We ran r2SCAN+rVV10 on Ba₂GeN [Pnma, No. 62] and found that its ρλ along the worst axis is 34.1 ×10⁻¹⁶ Ω m² and its transport spin polarisation is -19 %.
When CNSTl [Pbcm, No. 57] is calculated with r2SCAN, the pressure derivative of the band gap is -231 meV/GPa, the computed change in band gap per unit volumetric strain is 4.65 eV, the computed V(∂Eg^dir/∂V) is 3.06 eV and the incompressibility K is 20.1 GPa.
We ran r2SCAN on a B₂Co₃Zr(011̄2) slab [R3̄m, No. 166] (2 Co termination above ZrCoB₂) and found that its WF is 4.4 eV.
When GeLa₂Rh₃ [R3̄m, No. 166] is calculated with PBEsol, the minimum optical phonon frequency ω_min at the Γ point (imaginary modes negative) is 78.72 cm-1.
When amorphous aluminum hafnium oxide (Hf/(Al+Hf) = 0.14) is calculated with r2SCAN+rVV10 (remark: a learned potential made the glass), the harmonic specific heat at 500 K is 0.736 J g⁻¹ K⁻¹ and the harmonic specific heat at 600 K is 0.774 J g⁻¹ K⁻¹.
When CuF₆LiPd [Pc, No. 7] is calculated with r2SCAN+U, the energy above the hull (EAH) is 19 meV atom⁻¹ and the calculated density is 4.73 g cm⁻³.
We ran r2SCAN+U+rVV10 on Br₆HW [P1̄, No. 2] and found that its net spin moment is 0.0 μB/atom.
We ran HSE06 on Ga₃Ir₇ [C2/m, No. 12] (at the lattice parameters of Co₇Ga₃) and found that its computed VBM–CBM gap is 0.0 eV.
We ran r2SCAN with HSE06 band edges on Al on Ti's site in Cu2MgTiS4 [I-42m] (in the growth that favours it most) and found that its formation energy E_f of the defect with charge 0 for a Fermi level at the top of the valence band is 0.61 eV and its formation energy E_f of the defect with charge -1 for a Fermi level at the top of the valence band is 0.77 eV.
When a substitutional chlorine impurity at the sulfur site in 2H-S₂Sn [P3̄m1, No. 164] (at the allowed chemical potentials that minimize its formation energy) is calculated with r2SCAN+rVV10 with HSE06 band edges (remark: further charges may be stable), the formation energy E_f of the defect with charge +1 for a Fermi level at the top of the valence band is -1.15 eV and the formation energy E_f of the defect with charge -1 for a Fermi level at the top of the valence band is 3.27 eV.
We ran r2SCAN on TbMoO4Cl [C2/m] and found that its BTE-calculated LTC along the a axis at 300 K using r2SCAN is 1.97 W/(m·K), its phonon thermal conductivity along b at 300 K from r²SCAN Boltzmann transport calculations is 1.82 W/(m·K), its r2SCAN BTE lattice thermal conductivity along c at 300 K is 2.21 W/(m·K), its phonon MFP at 50% of cumulative κL at 300 K from the Boltzmann transport equation with r2SCAN is 16.4 nm, its average LTC at 300 K excluding isotope scattering, from r2SCAN Boltzmann transport calculations is 2.05 W/(m·K) and its relative weight of four-phonon processes in the scattering of heat-conducting phonons at 300 K (r2SCAN Boltzmann transport) is 20.7 %.
We ran PBEsol on Al₂Be₃Pd [P6₃/mmc, No. 194] and found that its calculated density is 4.50 g cm⁻³, its energy relative to competing phases is 47 meV atom⁻¹ and its density of states at the Fermi level is 0.17 per eV per atom.
When a substitutional tellurium impurity at the arsenic site adjacent to an arsenic vacancy defect in AlAs is calculated with HSE06 (remark: Te_As–v_As can rearrange into a lower defect), the metastable (2+/1+) charge transition level above the VBM is 1.00 eV, the metastable (2+/1+) charge transition level below the CBM is 1.09 eV, the metastable (1+/0) charge transition level above the VBM is 0.84 eV and the metastable (1+/0) charge transition level below the CBM is 1.25 eV.
When BiMgO3 [R-3] is calculated with r2SCAN shifted to the HSE06 gap, the computed absorption onset relative to the band gap is 0.35 eV, the direct absorption onset at α = 10 μm⁻¹ is 2.20 eV, the direct-transition absorption coefficient α(589 nm) is 0.00 per μm and the η_max of an ideal 0.5 μm thick solar cell (direct transitions only) is 15.8 %.
We ran r2SCAN+rVV10 on C₃₂H₂₂As₂N₄O₂ [P1̄, No. 2] and found that its mh* (3° from b) is 8.0 m_0 and its mh at 18° to [001] is 31 m_0.
We ran PBEsol on Fr₂Na₆SeTe₃ [Fmm2, No. 42] and found that its minimum optical phonon frequency ω_min at the Γ point (imaginary modes negative) is 29.28 cm-1, its ε∞ (isotropic average) is 4.485 and its polarization-averaged long-wavelength refractive index is 2.118.
We ran HSE06 on AlB₂N₃ [P4̄m2, No. 115] (+1% biaxial strain parallel to (001)) and found that its out-of-plane strain ε⊥ for the (001) orientation is -0.546 %.
We ran r2SCAN on Ba2Pd6GaB [R-3m] and found that its bulk modulus K is 94 GPa.
As measured, FeN (P63/mmc) has a bulk modulus of 198 GPa (synchrotron powder XRD in a diamond anvil cell). We ran r2SCAN on FeN [F4̄3m, No. 216] and found that its bulk modulus K is 168 GPa.
We ran r2SCAN on Ca3GaAs3 [Pnma] (at 600 K) and found that its frequency at 50% cumulative lattice thermal conductivity is 53 cm-1 and its frequency at 90% cumulative lattice thermal conductivity is 124 cm-1.
We ran r2SCAN on Ca₃CuSi₃ [C2/m, No. 12] and found that its Fermi-level DOS projected onto Ca 3d orbitals (per eV per Ca atom) is 0.19, its Fermi-level DOS projected onto Cu 3d orbitals (per eV per Cu atom) is 0.10 and its Fermi-level DOS projected onto Si 3p orbitals (per eV per Si atom) is 0.27.
When C migration by the interstitial mechanism in GaP [F-43m] (zinc-blende, charge +2) is calculated with r2SCAN, the energy barrier for three-dimensional migration is 1.21 eV.
When electron carriers in BLa₃N₂O₃ [Pnma, No. 62] is calculated with r2SCAN + SOC, the Seebeck coefficient (1e+18 cm⁻³ doping, 600 K) is -534 uV/K, the Seebeck coefficient (1e+19 cm⁻³ doping, 600 K) is -337 uV/K, the Seebeck coefficient (1e+20 cm⁻³ doping, 600 K) is -155 uV/K and the Seebeck coefficient (1e+21 cm⁻³ doping, 600 K) is -34 uV/K.
We ran r2SCAN+U+rVV10 on Ti2Br3Cl3 [Pm] and found that its mean-field estimate of the ordering temperature is 545 K, its θCW is -446 K, its magnon bandwidth is 307 meV and its max. magnon speed is 140 km/s.
When CN₅Ti₄V₂ [P3m1, No. 156] is calculated with mBEEF, the average DOS within approximately ±0.4 eV of the Fermi level is 0.425 states/eV per atom.
When BLa₃O₉W [P6₃, No. 173] is calculated with HSE06, the electronic contribution to the dielectric constant is 3.94, the refraction index is 1.99, the birefringence is 0.023, the R (below Eg) is 0.109 and the electronic contribution to the polarizability is 22.5 Å³ per formula unit.
When NTi₂Zn MAX phase (+1% biaxial strain parallel to (0001)) is calculated with HSE06, the average DOS within approximately ±0.2 eV of the Fermi level is 0.325 states/eV per atom, the energy difference ΔE with respect to the unstrained lattice is 3.236 meV atom⁻¹ and the average in-plane normal stress (+ tensile, − compressive) is 3.919 GPa.
When CuNiP2O7 [C2] is calculated with r2SCAN+U, the specific isochoric heat capacity cv at T = 298 K is 0.610 J g⁻¹ K⁻¹.
We ran r2SCAN on Ba₃GaGe₃ [Imm2, No. 44] and found that its SC transition temperature (mu star = 0.10) is 2.9 K and its SC transition temperature (mu star = 0.16) is 1.5 K.
When Ag₆GeO₈Se [I4₁/amd, No. 141] is calculated with r2SCAN, the shear elastic modulus is 22.3 GPa, the modulus of elasticity is 61.0 GPa, the Poisson's ratio is 0.37, the calculated density is 6.70 g cm⁻³, the incompressibility K is 76.4 GPa and the universal anisotropy index A^U is 0.25.
When NaLi2LaP2 [P-3m1] is calculated with PBEsol, the CBM effective mass is 0.41 m_0.
When LaO9Ta3 (perovskite) is measured, the band gap is 3.87 eV. We ran r2SCAN+rVV10 on LaO₉Ta₃ [Cmcm, No. 63] and found that its computed VBM–CBM gap is 3.7 eV.